rhombohedral Ba3Mn2O8 [R-3m, #166] | r2SCAN+U | largest atomic moment: 1.53 μB | magnetisation: 0.00 T | lead of parallel spins over the best other order: -2 meV per magnetic atom
orthorhombic Ba6La3Cu6Ta3O25 [Cmmm, #65] | r2SCAN+U | largest atomic moment: 0.61 μB | magnetisation: 0.00 T | size of the spin polarisation at Fermi level: 0.00 %
monoclinic Cu3Cr2F17 [P2/c, #13] | r2SCAN+U+rVV10 | largest atomic moment: 1.51 μB | magnetisation: 0.00 T
trigonal Cr2In2C [P-3m1, #164] | r²SCAN | largest atomic moment: 2.09 μB | magnetisation: 0.00 T | size of the spin polarisation at Fermi level: 0.00 % | lead of parallel spins over the best other order: -59.7 meV per magnetic atom
orthorhombic MnGaB [Pmmm, #47] | r²SCAN | largest atomic moment: 3.58 μB | magnetisation: 0.00 T | size of the spin polarisation at Fermi level: 0.00 % | lead of parallel spins over the best other order: -39 meV per magnetic atom
cubic LiV2O4 [Fd-3m, #227] | SCAN | largest atomic moment: 1.16 μB | magnetisation: 0.51 T | size of the spin polarisation at Fermi level: 99 % | lead of parallel spins over the best other order: 6 meV per magnetic atom
tetragonal CaCo2P2 [I4/mmm, #139] | r²SCAN | largest atomic moment: 0.73 μB | magnetisation: 0.23 T | size of the spin polarisation at Fermi level: 21 % | lead of parallel spins over the best other order: 4 meV per magnetic atom [measured: ordered moment = 0.35 μB (single crystal, for Co, 4.2 K, zero-field 59Co NMR)]
MoFeSi [Pnma] | r²SCAN | largest atomic moment: 2.43 μB | magnetisation: 0.00 T | size of the spin polarisation at Fermi level: 0.00 % | lead of parallel spins over the best other order: -31 meV per magnetic atom
MgMnO3 [Cmcm] | r2SCAN+U (remark: the magnetic order is undecided) | largest atomic moment: 2.62 μB | magnetisation: 0.78 T | lead of parallel spins over the best other order: 0.0 meV per magnetic atom [measured: MgMnO3 (R-3): ordered moment = 2.527 μB (for Mn, 3 K, powder neutron diffraction)]
tetragonal GdBi [P4/mmm, #123] | r²SCAN | largest atomic moment: 7.39 μB | magnetisation: 1.51 T | size of the spin polarisation at Fermi level: 35 % | lead of parallel spins over the best other order: 20 meV per magnetic atom
rhombohedral MnZnAl3Sb3Te2 [R3m, #160] | r2SCAN+rVV10 | largest atomic moment: 4.30 μB | magnetisation: 0.00 T | lead of parallel spins over the best other order: -60 meV per magnetic atom
tetragonal CuMnGaS3 [I-42d, #122] | r²SCAN | largest atomic moment: 4.09 μB | magnetisation: 0.00 T | lead of parallel spins over the best other order: -122 meV per magnetic atom